Computed values

InTlS2 (space group P63/mmc) by HSE06 hybrid DFT -> theoretical band gap 1.22 eV; vs experimental value: InTlS2 (monoclinic layered, C2/c): band gap 2.23 eV (300 K, optical measurements)